Simulation summary

SnCu2Te3 in Imm2, at p = 2 GPa; DFT (r2SCAN); a-axis length: 4.310 Å; lattice parameter b: 12.84 Å; unit cell dimension c: 6.007 Å; density: 6.282 g/cm³; mean distance to the closest neighbouring atom: 2.578 Å; vs experimental value: SnCu2Te3 (Imm2): a = 4.274, b = 12.833 Å (powder XRD, on the paper's own axes); SnCu2Te3 (phase not stated) at ambient pressure: density = 6.23 g/cm³ (directly measured, not X-ray)
CH8GaN in C2/c; r2SCAN+rVV10; number of 2p electrons per nitrogen atom in filled states: 4.1; nitrogen 2p band centre (filled states only, valence band top at zero): -5.20 eV; number of 1s electrons per hydrogen atom in filled states: 0.8; hydrogen 1s band centre (filled states only, valence band top at zero): -3.28 eV; number of 4s electrons per gallium atom in filled states: 0.9; gallium 4s band centre (filled states only, valence band top at zero): -5.14 eV
Ag2BiO3 in Pnn2, O vacancy, site 4c at 0.11 0.71 0.51, in equilibrium with the phases into which the crystal would decompose; r2SCAN with HSE06 band edges (remark: further charges may be stable); defect formation energy at the valence band maximum (q = 0): 0.61 eV; defect formation energy at the valence band maximum (q = -2): 2.75 eV
GdScO3 in Pnma; DFT (r2SCAN); C44: 85.9 GPa; C55: 85.4 GPa; C66: 106 GPa
wurtzite-derived Mg2PN3, (100) plane strained biaxially by -2%; DFT (r2SCAN); volume: 10 Å³ per atom; vs experimental value: unstrained Mg2PN3 (Cmc21): volume = 10.87 Å³/atom (diffraction)
F-43m ZnS(100) on P63mc ZnO(11-20); r2SCAN+rVV10 with HSE06 band edges; valence band offset (ZnS relative to ZnO): 0.396 eV; conduction band offset (ZnS relative to ZnO): 1.28 eV; vs experimental value: the interface of ZnS with ZnO: valence band offset = 1.7 eV (ZnS's edge is the higher, film, 298 K, UPS), conduction band offset = 2.15 eV (ZnS's edge is the higher, film, 298 K, derived from measured valence offset and band gaps, UPS plus band gaps)
FeCr3Ta4 in Pmmm; DFT (r2SCAN); mean Ta Bader volume: 15.7 Å³; mean Cr Bader volume: 13.1 Å³; mean Fe Bader volume: 14.6 Å³
tetragonal Nb5Ge3(110)/cubic Cu(110) stack; r2SCAN+rVV10; ideal work of separation (W_sep): 3.90 J m⁻²; minimum atom–atom distance between film and substrate: 2.37 Å; work function of Nb5Ge3 minus that of Cu: -0.574 eV
Al2Ga2As2O9 in Pbam; DFT (r2SCAN); number of 4s electrons per arsenic atom in filled states: 1.4; arsenic 4s band centre (filled states only, valence band top at zero): -6.93 eV; number of 4p electrons per arsenic atom in filled states: 1.7; arsenic 4p band centre (filled states only, valence band top at zero): -3.83 eV; number of 2p electrons per oxygen atom in filled states: 5.0; oxygen 2p band centre (filled states only, valence band top at zero): -3.14 eV
PuY2Tl3Te6 in C2/m; r2SCAN+rVV10; average electron effective mass: 17.00 m₀
WReS3Te in P3m1, +2.25% shear strain between [0001] and [1-100]; HSE06+D3(BJ); density of states N(E) averaged over approximately EF ± 0.2 eV: 0.281 states/eV per atom; strain energy: 0.704 meV/atom; shear stress: 0.547 GPa
InAl3Sc2N6 in P1, in the Ga2Al3InN6 lattice; DFT-PBEsol; theoretical VBM–CBM gap: 2.9 eV